{"formula": "In3AgAs2S2", "sg": "P-4m2", "xc": "r2SCAN+rVV10", "Bader volume averaged over Ag sites [Å^3]": 22.7, "Bader volume averaged over In sites [Å^3]": 21.8, "Bader volume averaged over As sites [Å^3]": 31.9, "Bader volume averaged over S sites [Å^3]": 28.6}
{"formula": "PtMn3S8", "sg": "R-3m", "xc": "r2SCAN+rVV10", "heat of formation [eV/atom]": -0.69}
{"formula": "beta-silver aluminium oxide", "xc": "DFT-PBEsol", "volume per atom [Å³ per atom]": 12.7, "experiment": "volume = 12.73 Å³/atom (diffraction)"}
{"formula": "Cu2CaO4", "sg": "I41/a", "case": "O self-interstitial (O_i)", "xc": "DFT-HSE06", "(+1/0) CTL above the VBM [eV]": 0.58, "(+1/0) CTL below the CBM [eV]": 1.69}
{"formula": "Cu3GeTa3O11", "sg": "R-3c", "xc": "r2SCAN+U", "calculated lowest direct bandgap [eV]": 2.68}
{"formula": "AlAgZr", "sg": "Cmcm", "xc": "DFT-r2SCAN", "average interband dielectric loss factor ε″ over the 800–2500 nm band": 28}
{"formula": "LaYRu2Co2B4", "sg": "C222", "case": "+0.75% uniaxial strain along [100]", "xc": "DFT-PBEsol", "frequency of the lowest Γ-point optical mode (negative values denote imaginary frequencies) [cm^-1]": 115.7}
{"formula": "Nb5TiC3", "sg": "R3", "xc": "DFT (LDA)", "remark": "doubtful: it includes the strain energy of another functional's geometry", "heat of formation [eV/atom]": -0.54}
{"formula": "Y4TeSSe4", "sg": "Cm", "xc": "DFT-HSE06", "average bond length from S to its 4 closest atoms [Å]": 2.753, "average bond length from Te to its 4 closest atoms [Å]": 3.079}
{"formula": "Mo3CuCsO10", "sg": "Pnma", "xc": "r2SCAN+U", "calculated energy band gap [eV]": 0.96}
{"formula": "LaCu4AsP2", "sg": "P4/nmm", "case": "neutral La vacancy, 32-atom cell, from the pure elements", "xc": "DFT-PBEsol", "defect formation energy [eV]": 3.83}
{"formula": "CdCr on amorphous Al2O3", "xc": "DFT-r2SCAN", "remark": "a learned potential made the glass", "metal work function after separation from the dielectric [eV]": 3.906, "work per unit area to separate the interface without relaxation [J/m²]": 0.848}
{"formula": "Zn3Au3Zr2", "sg": "R3m", "xc": "DFT-r2SCAN", "volume per atom [Å³ per atom]": 17.4}
{"formula": "GdVO4(100)/YPO4(100) heterostructure", "xc": "r2SCAN+rVV10 with HSE06 band edges", "remark": "4f levels left out", "barrier height for holes going from GdVO4 to YPO4 [eV]": -0.0786, "barrier height for electrons going from YPO4 to GdVO4 [eV]": -3.49}
{"formula": "LuLiRb2Br6", "sg": "Fm-3m", "xc": "r2SCAN+rVV10", "Bader volume averaged over Rb sites [Å^3]": 30.2, "Bader volume averaged over Li sites [Å^3]": 3.8, "Bader volume averaged over Lu sites [Å^3]": 13.7, "Bader volume averaged over Br sites [Å^3]": 39.0}
{"formula": "Al7PdBa2", "sg": "P-4m2", "xc": "DFT-r2SCAN", "interband part of Im ε(ω) at a photon energy of 3 eV": 15, "interband part of Im ε(ω) at a photon energy of 5 eV": 5.0}
{"formula": "AlGa2NP2", "sg": "Imm2", "xc": "revPBE0", "calculated energy band gap [eV]": 1.90}
{"formula": "Y2Mn3RuGe4", "sg": "P-4m2", "xc": "DFT-r2SCAN", "heat of formation [eV/atom]": -0.64}
{"formula": "NaSr2(SO4)(SeO4)(OH)", "sg": "P3121", "xc": "DFT-r2SCAN", "energy above the convex hull of competing phases [meV atom⁻¹]": 46}
{"formula": "TiPtSi", "sg": "F-43m", "xc": "DFT-r2SCAN", "linear pressure coefficient of E_g [meV/GPa]": 3.5, "calculated volume deformation potential of the band gap a_V [eV]": -0.63, "calculated direct-gap volume deformation potential a_V [eV]": -2.13, "B [GPa]": 180}
{"formula": "film of Hf(0001) on In2O3(110) (bixbyite type)", "xc": "r2SCAN+rVV10 with HSE06 band edges", "remark": "the interface didn't stay intact", "Φ_Bn [eV]": -0.71}
{"formula": "WTeS/WTeSe heterobilayer", "xc": "r2SCAN+rVV10", "interlayer binding energy per unit area [meV/Å^2]": 17.77, "interlayer separation [Å]": 3.433, "interfacial dipole shift [eV]": 0.057}
{"formula": "LaOs2Si2", "sg": "I4/mmm", "case": "on the lattice of TbOs2Si2", "xc": "DFT-HSE06", "calculated energy band gap [eV]": 0.00}
{"formula": "Sn2Cd2MgSe5", "sg": "R-3m", "xc": "SevenNet-l3i5 (machine-learned potential)", "heat of formation [eV/atom]": -0.59}
{"formula": "HgAsP", "sg": "Pna21", "case": "temperature: 600, bands: hse06, carriers: holes, doping: 19", "xc": "r2SCAN's bands fitted to HSE06's (with spin-orbit coupling)", "E_g used (HSE06+SOC) [eV]": 1.24}
{"formula": "FeMn2C6N6", "sg": "P-31m", "case": "neutral N antisite on the C site (N_C), 30-atom cell", "xc": "DFT-PBEsol", "average outward movement of the atoms coordinating the defect site [Å]": -0.086, "maximum displacement of a host atom from its unrelaxed position [Å]": 0.394}
{"formula": "AuRhHf", "sg": "P4/nmm", "xc": "DFT-r2SCAN", "average interband dielectric loss factor ε″ over the 800–2500 nm band": 26}
{"formula": "Cu2BaO2", "sg": "I41/amd", "case": "Ba antisite on the Cu site (Ba_Cu)", "xc": "DFT-HSE06", "remark": "further charges may be stable", "(+1/0) CTL above the VBM [eV]": 2.56, "(+1/0) CTL below the CBM [eV]": 0.02}
{"formula": "α-trisilicon tetranitride", "xc": "DFT-HSE06", "volume per atom [Å³ per atom]": 10.4, "experiment": "volume = 10.49 Å³/atom (diffraction)"}
{"formula": "HgMg3Se4", "sg": "P-43m", "xc": "DFT-PBEsol", "remark": "doubtful: two programs disagree under PBEsol; without LO-TO splitting", "highest optical phonon frequency at Γ [cm^-1]": 294}
{"formula": "ScNbSi", "sg": "Pnma", "xc": "DFT-r2SCAN", "remark": "the magnetic order is undecided", "largest atomic magnetic moment [μ_B]": 0.18, "J_s [T]": 0.12, "absolute spin polarisation at the Fermi level [%]": 16, "E(lowest non-FM order) − E(FM) [meV per magnetic atom]": 0.0}
{"formula": "La8CoIrPd2", "sg": "P2/m", "xc": "DFT-r2SCAN", "absolute value of eQV_zz/h at the palladium nucleus [MHz]": 274, "highest NQR transition frequency for Pd [MHz]": 79.3}